Calculated properties

Zr2Co5B4 (space group No. 69) | r²SCAN | optical absorption per unit volume of a small spherical particle in water between 400 and 700 nm 15 μm²/μm³ | optical absorption per unit volume of a small spherical particle in water between 700 and 1350 nm 4.5 μm²/μm³
SrGe7N10 (space group No. 7) | r²SCAN | strontium electric field gradient (Vzz) -6.35 ×10²¹ V/m² | EFG asymmetry parameter η at the Sr site 0.50 | Sr quadrupolar coupling magnitude 46.8 MHz | highest zero-field quadrupole resonance frequency of the Sr nuclei 7.64 MHz
Ta7Pd6 (space group R-3m) | EAM (force field) | elastic stiffness coefficient c44 26.83 GPa | Poisson's ratio (Voigt–Reuss–Hill average) 0.400 | isotropic aggregate VP 4.219 km/s | speed of sound (shear waves, polycrystal) 1.722 km/s | θD from the mean sound velocity 223.8 K
tetragonal SnO(001)/orthorhombic Ag2O3(010) interface | r2SCAN+rVV10 | work of interfacial separation 3.88 J m⁻² | minimum interfacial distance 1.97 Å | dipole-induced potential shift at the interface -1.88 eV
SmMn4Al8 (space group No. 139) | r²SCAN | net non-4f magnetic moment 0.00 μB per formula unit
orthorhombic Ba2ZnAs2(010)/orthorhombic Sc2Te3(001) heterojunction | r2SCAN+rVV10 with HSE06 band edges | Ev(Ba2ZnAs2) - Ev(Sc2Te3) -0.240 eV | Ec(Ba2ZnAs2) - Ec(Sc2Te3) 0.548 eV
ScFeAl5 (space group No. 123), Os atom occupying a Fe lattice site, 1 out of 4 | optB88-vdW (remark: doubtful: it includes the strain energy of another functional's geometry) | energy of substitution -0.4 eV
Pt2SeS (space group No. 115), 300 K | r²SCAN | cubic anharmonic force as a percentage of the harmonic force at classical thermal displacements 14 | Γ_4ph as a percentage of Γ_total for heat-carrying phonons 9 | 100 × κC/(κP + κC) 0.00
Cu, (111)-oriented surface | r2SCAN+rVV10 | work function Φ 5.0 eV; vs experiment: work function = 4.94 eV (fcc, single crystal, (111) face, photoemission)
CuMnVO4 (space group No. 63) | r2SCAN+U | K/G 2.86 | longitudinal wave velocity 6.09 km/s | shear-wave speed cs 2.98 km/s | mean sound velocity vm 3.34 km/s | T_Debye 440 K | κph,min 1.3 W m-1 K-1
cristobalite-type GeO2 (space group No. 92), -1.5% (100) biaxial strain, out-of-plane dimension fixed | rev-vdW-DF2 | E_strained − E_unstrained 1.338 meV per atom | ⟨σ∥⟩ (tension positive) -1.016 GPa
Pd4Sn3Ge (space group No. 6) | HSE | calculated energy gap 0.0 eV
Ag7PbF12 (space group No. 8) | r²SCAN | magnetization 0.11 T | spin polarization at the Fermi level -100 %
chalcopyrite CdGeAs2 | GW (G0W0@HSE06) | calculated energy gap 0.6 eV; vs experiment: band gap = 0.53 eV (chalcopyrite, 298 K)
Bi10Mo3O24 (space group C2) | r²SCAN (remark: signs depend on the cell's orientation) | Pockels coefficient r22 1.90 pm/V | Pockels coefficient r43 -1.19 pm/V | Pockels coefficient r12 1.00 pm/V | Pockels coefficient r63 -0.89 pm/V | Pockels coefficient r61 0.65 pm/V | Pockels coefficient r52 -0.47 pm/V
Ba2RhZn3Ge4 (space group P-4m2) | r²SCAN | optical absorption per unit volume of a small spherical particle in water between 400 and 700 nm 20 μm²/μm³ | optical absorption per unit volume of a small spherical particle in water between 700 and 1350 nm 6.0 μm²/μm³
CaSc2Cu9 (space group No. 166) | r²SCAN | optical absorption per unit volume of a small spherical particle in water between 400 and 700 nm 26 μm²/μm³ | optical absorption per unit volume of a small spherical particle in water between 700 and 1350 nm 3.7 μm²/μm³
Zr2Co3Ge4 (space group No. 64) | r²SCAN | density 8.28 g/cm³ | energy relative to competing phases 20 meV per atom | cohesion energy 5.04 eV per atom | DOS(EF) 0.54 per eV per atom
BaRuP (space group No. 129) | r2SCAN+rVV10 | G-modulus 20.5 GPa | Young's modulus (Y) 52.9 GPa | Poisson's ratio 0.29 | density 5.54 g/cm³ | bulk modulus 34.0 GPa | AU 15
Cu2Ga2Te3S (space group No. 5) | r2SCAN+rVV10 with HSE06 band edges | p-type Fermi-level pinning energy relative to the valence band maximum -0.31 eV | n-type doping limit (E_CBM − EF) 0.73 eV
CdTe | optB86b-vdW | incompressibility 39 GPa; vs experiment: bulk modulus = 42 GPa (zincblende, powder, high-pressure XRD)
trigonal SrMg2Sb2(0001)/hexagonal CdS(10-10) interface | r2SCAN+rVV10 | work of interfacial separation 0.798 J m⁻² | minimum interfacial distance 2.46 Å | dipole-induced potential shift at the interface -1.45 eV
Sb4SiTe7 (space group No. 164), (0001)-oriented surface, Te termination above Sb, Te and Si, from the bulk band edges | r2SCAN+rVV10 | surface EA 4.2 eV
SrB2O4 (space group No. 60), (010)-oriented surface, 2 O termination above 2 B | r²SCAN | displacement of surface oxygen atoms away from the middle of the slab -0.08 Å
alpha-PbO2-type SnO2 (space group Pbcn) | HSE | calculated energy gap 3.2 eV; vs experiment: SnO2 (Pbcn): band gap = 3.74 eV (film, optical transmission)
WSeS (space group No. 164) | r2SCAN+rVV10 | K/G 1.39 | longitudinal wave velocity 3.61 km/s | shear-wave speed cs 2.19 km/s | mean sound velocity vm 2.42 km/s | T_Debye 268 K | κph,min 0.62 W m-1 K-1
SrLaCu3 (space group No. 63) | r²SCAN | optical absorption per unit volume of a small spherical particle in water between 400 and 700 nm 30 μm²/μm³ | optical absorption per unit volume of a small spherical particle in water between 700 and 1350 nm 4.8 μm²/μm³
MnZn2InN (space group No. 123), at the lattice parameters of MnCo2InN | MS-B86bl | net spin moment 0.5 μB per atom
Ca3Ga2P4 (space group No. 15) | r²SCAN | Ga 4s orbital occupancy per atom 1.0 | occupied Ga 4s band center relative to the valence band maximum -7.82 eV | Ga 4p orbital occupancy per atom 2.0 | P 3p orbital occupancy per atom 4.4 | occupied P 3p band center relative to the valence band maximum -2.41 eV
Sc4SeTe5 (space group No. 166) | LDA | density of states within about 0.2 eV of the Fermi energy 0.106 states/eV per atom
Ba2Ga6O11 (space group Pnnm), O vacancy, site 8h at 0.18 0.55 0.16, in the growth that favours it most | r2SCAN with HSE06 band edges (remark: further charges may be stable) | formation energy ΔEf with the Fermi level at the center of the bandgap 0.07 eV
CdZnTe2 (space group No. 122), Zn vacancy defect, in the growth regime where the defect forms most readily | r2SCAN+rVV10 with HSE06 band edges | formation energy ΔEf with the Fermi level at the center of the bandgap 0.68 eV